* amorphous Ge19In16As5Se60: r2SCAN+rVV10 (remark: a learned potential made the glass) harmonic specific heat at 100 K 0.212 kJ/(kg K), harmonic specific heat at 150 K 0.251 kJ/(kg K), harmonic specific heat at 200 K 0.270 kJ/(kg K), harmonic specific heat at 250 K 0.280 kJ/(kg K), harmonic specific heat at 300 K 0.285 kJ/(kg K), harmonic specific heat at 400 K 0.291 kJ/(kg K)
* Ni2Al2Si (space group P-3m1): r2SCAN (remark: metallic, and in good metals electrons carry most of the heat) K/μ 1.57, compressional wave velocity 7.68 km/s, shear sound velocity 4.51 km/s, average acoustic velocity 4.99 km/s, Debye temp. 634 K, amorphous limit of the lattice thermal conductivity 1.7 W/mK
* Mn3ClF5 (space group Cmmm): HSE06 largest unsigned sphere-projected magnetic moment among manganese sites 4.31 μB
* tetragonal PW$_{2}$ (space group No. 140), lattice fixed to that of W$_{2}$B: PBEsol DOS within ~0.2 eV of E$_{F}$ 0.528 states/eV per atom
* tetragonal GaIr$_{2}$Mg (space group No. 123), biaxial ε$_{∥}$ = +0.75%, (100) plane: r2SCAN+rVV10 mean atomic volume 14.1 Å^3/atom
* trigonal Al$_{3}$Ni$_{5}$ (space group No. 156), spin-paired calculation: r2SCAN (remark: doubtful: it includes the strain energy of another functional's geometry) total energy relative to the FM-initialised calculation 45.50 meV per Ni atom
* orthorhombic GaRh$_{4}$Sb (space group No. 63): r2SCAN E$_{f}$ -0.39 eV per atom
* monoclinic Li$_{3}$ScTe$_{6}$Y$_{2}$ (space group No. 12): r2SCAN+rVV10 shortest Sc–Te bond length 2.95 Å, shortest Li–Te bond length 2.98 Å, shortest Y–Te bond length 3.06 Å
* orthorhombic AlGaSe$_{5}$Sr$_{2}$ (space group No. 36), Al antisite on the Ga site, under the most favorable growth conditions for the defect: r2SCAN+rVV10 with HSE06 band edges formation energy at the VBM for charge state +2 0.74 eV, formation energy at the VBM for charge state +1 -0.10 eV, formation energy at the VBM for charge state 0 0.02 eV
* In2S2Te (space group I41md): r2SCAN ⟨ε$_{∞}$⟩ 5.305, polarization-averaged long-wavelength refractive index 2.303
* ScPt2Sn (space group Fm-3m): r2SCAN perceptual lightness L* 73, CIELAB red-green coordinate a* 16, colour coordinate b* 18, C* 24
* tetragonal Ge$_{2}$Rh$_{2}$Y (space group No. 139): r2SCAN mean atomic volume 17.4 Å^3/atom [measured: volume 17.18 Å³/atom (diffraction)]
* tetragonal InPd$_{2}$SbZr$_{2}$ (space group No. 122): r2SCAN hole polaron coupling constant (Froehlich alpha) 0.220, stabilisation energy of the hole polaron 5.7 meV, polaron effective mass m$_{p}$* (holes) 1.1 m_0, average longitudinal optical (LO) phonon energy 26 meV
* YSF (space group P63/mmc): r2SCAN E$_{f}$ -3.31 eV per atom
* orthorhombic Mo$_{2}$RhTa$_{3}$ (space group No. 65): r2SCAN shortest Ta–Mo bond length 2.73 Å, shortest Ta–Rh bond length 2.77 Å
* orthorhombic La$_{2}$O$_{5}$Sn (space group No. 62), (100) facet, top layer 2 O, then LaSnO: r2SCAN surface formation energy 1.14 J/m2